monoclinic Tl2Sn2S3 (C2/c) / r2SCAN+rVV10 / rigidity modulus: 11 GPa / modulus of elasticity: 29 GPa
CdMn7In16O32 (Cm) / r2SCAN+U / calculated band gap with SOC: 1.10 eV
orthorhombic HfPtAu2 (Pmmn) / r²SCAN / EFG V_zz (Hf): -6.01 ×10²¹ V/m² / asymmetry parameter η of the Hf EFG tensor: 0.81 / absolute value of the nuclear quadrupole coupling constant of hafnium: 490 MHz / position of the highest-frequency peak in the hafnium NQR spectrum: 97.7 MHz
monoclinic Ba8PdPt4 (Cm) / r²SCAN / worst-axis resistivity scaling figure of merit ρ_0 × λ: 69.8 ×10⁻¹⁶ Ω m²
orthorhombic YIr2B2 (Fddd) / r²SCAN / average QTAIM atomic volume of Y: 14.9 Å³ / average QTAIM atomic volume of Ir: 20.3 Å³ / average QTAIM atomic volume of B: 8.7 Å³
monoclinic VMoO5 (Cm) / r2SCAN+U and HSE06 / high-frequency dielectric constant: 5.23 / ε_ion: 21.3 / optical index n: 2.29 / linear birefringence: 0.363 / sub-bandgap reflectance: 0.153 / clamped-ion polarisability: 11.9 Å³ per formula unit
orthorhombic La3MgN (Cmmm) / r2SCAN+rVV10 / plasma frequency: 2.91 eV / rms Fermi velocity ⟨v_F²⟩^(1/2): 3.28 ×10⁵ m/s / bulk resistivity × electron mean free path: 20.5 ×10⁻¹⁶ Ω m² / min. plasma freq.: 2.42 eV / largest principal value of ω_p: 3.25 eV / resistivity–mean free path product along the best axis: 16.5 ×10⁻¹⁶ Ω m²
Sr4P2Te (Fd-3m), electrons / HSE06 + SOC / S at carrier concentration 1e+18 cm⁻³ and T = 900 K: -537 μV K⁻¹ / S at carrier concentration 1e+19 cm⁻³ and T = 900 K: -341 μV K⁻¹ / S at carrier concentration 1e+20 cm⁻³ and T = 900 K: -162 μV K⁻¹ / S at carrier concentration 1e+21 cm⁻³ and T = 900 K: -36 μV K⁻¹
1T-VS2 (P-3m1) / r2SCAN+D3(BJ) / net magnetic moment μ: 0.33 μ_B/atom
monoclinic CaRuN3 (P2/m) / r²SCAN / C11: 259 GPa / C12: 41.8 GPa / C13: 95.0 GPa / C22: 69.1 GPa / C23: 41.9 GPa / C33: 363 GPa
non-crystalline zinc indium oxide (Zn0.64In0.36O1.18) / r2SCAN+rVV10 (remark: a learned potential made the glass; this method failed its lab check; its conductivities tend to be low) / κ_AF at 300 K: 0.770 W/mK / thermal diffusivity at 300 K: 0.292 mm²/s
Pm-3m BaZrO3(100) on Pm-3m RuAl(100) / r2SCAN+rVV10 (remark: it rests on a soft mode; an idealized interface; this method failed its lab check) / inverse areal capacitance of the interface with ions free to relax: 0.8 m²/F / extra SiO₂-equivalent thickness with electronic and lattice screening: 0.3 angstrom
monoclinic Cu2SiS3 / PBEsol+D3(BJ) / calculated direct band gap: 1.452 eV; vs measured: band gap 2.56 eV (powder)
monoclinic MgBr2·4H2O (P21/c) / r2SCAN+rVV10 / E_form: -1.26 eV/atom
rhombohedral BaSn2P2 (R-3m) / HSE / calculated energy band gap: 0.17 eV
hexagonal TaNbN2 (P-6m2), (10-10) surface / r²SCAN / specific surface energy: 2.98 J/m²